Calculated properties

Crystal; Space group; Case; lab value; Functional; Result
BST50; No. 107; negative charge carriers (e⁻); -; HSE06 + spin-orbit coupling; "maximum PF/τ at 300 K 8.4 ×10¹⁰ W/(m K² s); maximum PF/τ at 600 K 24 ×10¹⁰ W/(m K² s); maximum PF/τ at 900 K 54 ×10¹⁰ W/(m K² s)"
Sr₃Ni₂O₅; No. 71; -; -; r²SCAN+U; "root-mean-square displacement of Sr along one axis at 0 K 0.037 Å; root-mean-square displacement of Ni along one axis at 0 K 0.037 Å; root-mean-square displacement of O along one axis at 0 K 0.058 Å"
Ag7PbP3S12; P21/c; -; volume 21.37 Å³/atom (293 K, diffraction); HSE06+D3; mean atomic volume 20.7 A^3/atom
Ni₂PdPt; No. 123; -; -; r²SCAN; "average atomic basin volume of nickel from Bader analysis 10.3 Å3; average atomic basin volume of palladium from Bader analysis 14.4 Å3; average atomic basin volume of platinum from Bader analysis 17.0 Å3"